Simulation summary

Calculations on ordered Zr0.5Ti0.5Pt3 (P4/mmm, #123) with r2SCAN yield a zirconium electric field gradient (Vzz) of 0.34 ×10²¹ V/m², a η of the EFG at Zr of 0.00, an abs(CQ) for Zr of 1.45 MHz, a highest nuclear quadrupole resonance frequency of zirconium of 0.435 MHz, a titanium electric field gradient (Vzz) of -0.19 ×10²¹ V/m² and a η of the EFG at Ti of 0.00.

Calculations on La2GaCu3O6 (C2/m, #12) with PBEsol (remark: doubtful: it relaxed to a cell whose proportions differ from the given one's by over 8%) yield an orientationally averaged effective hole mass (harmonic average) of 2.556 m₀, a largest normal-mode wavenumber at the simulation cell's Brillouin-zone center of 665.6 1/cm and a ΔE_mix vs. R-3m LaCuO2 and R-3m GaCuO2 of 92.89 meV atom⁻¹.

With PBEsol, we obtain for ordered CaMo0.5W0.5O4 (P2/c, #13) a calculated band gap of 3.48 eV.

With r²SCAN+rVV10, we obtain for Pnma Ir2Si(010) on F-43m ZnS(110) (remark: this method failed a lab check: work of separation) an ideal work of separation (W_sep) of 1.48 J m⁻².

Calculations on potassium hexabromoselenate(IV) (Fm-3m, #225) with r²SCAN+rVV10 yield a C11 of 27.3 GPa, a C12 of 14.6 GPa and a C44 of 12.5 GPa. When it is measured, the C11 is 23.2 GPa (Brillouin scattering / ultrasonics), the C12 is 13.5 GPa (Brillouin scattering / ultrasonics) and the C44 is 9.3 GPa (Brillouin scattering / ultrasonics).

Calculations on CeOs2B2 (Fddd, #70) with r2SCAN yield a Ce magnetic moment of 0.54 μ_B and an Os magnetic moment of -0.04 μ_B.

Calculations on AuSn4As3 (R3m, #160) with r²SCAN+rVV10 yield a DOS at EF of 0.23 per eV per atom.

With r²SCAN+rVV10 with HSE06 band edges, we obtain for Li_i in chromic anhydride (Ama2, #40) (in equilibrium with the phases into which the crystal would decompose) (remark: further charges may be stable) a defect formation energy E^f for a mid-gap Fermi level of 0.39 eV.

Calculations on Pd7AgSb2 (I4/mmm) with r2SCAN yield a reflectivity (450 nm) of 52 %, a reflectivity (550 nm) of 56 %, a reflectivity (633 nm) of 60 % and a reflectivity (650 nm) of 60 %.

With HSE06, we obtain for Si on Zn's site in amorphous InGaZnO4 (remark: this method failed its lab check; a learned potential made the glass; often metastable; the carrier often lies away from the defect) a σ of ε(+2/0) − E_VBM over sites of 0.10 eV.

Calculations on H_i in ScIn(BO3)2 (R-3, #148) (in the growth that favours it most) with r²SCAN with HSE06 band edges yield a defect formation energy E^f for a mid-gap Fermi level of 1.27 eV.

Calculations on CaMg3Sb2N6 (P1, #1) with r2SCAN yield a calculated direct band gap of 1.953 eV.

With r2SCAN, we obtain for VPd3Au2 (Cmmm, #65) a C11 of 210 GPa, a C12 of 140 GPa, a C13 of 149 GPa, a C22 of 222 GPa, a C23 of 144 GPa and a C33 of 217 GPa.

Calculations on ordered PtGe0.5Sn0.5 (Amm2, #38) with r2SCAN yield an atomic volume of 18.8 Å3/atom.

Calculations on Sr4GeS5 (I4) with r²SCAN+rVV10 yield a dE_g/dP of -89.8 meV/GPa, a calculated band gap volume deformation potential of 4.55 eV, a calculated derivative of the smallest direct gap with respect to ln V of 2.81 eV and a B of 50.7 GPa.

With r2SCAN, we obtain for WHfTaC3 (Imm2, #44) a DOS within ~0.2 eV of EF of 0.324 states/eV per atom, a ħω_p (directional average) of 6.415 eV and a ρ0λ averaged over transport directions of 9.082 10⁻¹⁶ Ω m².

With PET-OMAD-S (machine-learned potential), we obtain for MgY3N (Pm-3m, #221) (+1.5% biaxial strain in the (001) plane) a lowest q = 0 optical phonon frequency ν_opt (minus sign if imaginary) of 121.5 1/cm.

Calculations on ordered Si0.5Ge0.5O2 (P1, #1) (+0.5% biaxial strain in the (100) plane) with r²SCANh yield a calculated band gap of 6.12 eV.

Calculations on UPu2S6 (Immm, #71) with r2SCAN yield a net magnetic moment μ of 1.11 μ_B/atom.

Calculations on V2In (I4/mmm, #139) with HSE06 yield an elastic Debye temperature θD of 467.2 K.

Calculations on Pt2GaBi (P2_1/m, #11) with r2SCAN yield a L* (CIELAB colour) of 82, a CIELAB a* of 1, a CIELAB b* of 4 and a C* (CIELAB color) of 4.

With HSE06, we obtain for BaAu2As2 (P21/m) a calculated band gap of 0.00 eV.

With r2SCAN, we obtain for V2B (I4/mcm, #140) (remark: metallic, and in good metals electrons carry most of the heat) a B/G of 1.23, a longitudinal sound velocity vL of 9.42 km s⁻¹, a transverse elastic wave velocity vt of 5.89 km s⁻¹, a vm of 6.49 km s⁻¹, a Debye temperature TD of 885 K and a κ_min of 2.5 W/(m·K).

With r2SCAN, we obtain for Ba3Ir4Ga4 (I-43m, #217) a reflectivity (450 nm) of 31 %, a reflectivity (550 nm) of 49 %, a reflectivity (633 nm) of 52 % and a reflectivity (650 nm) of 51 %.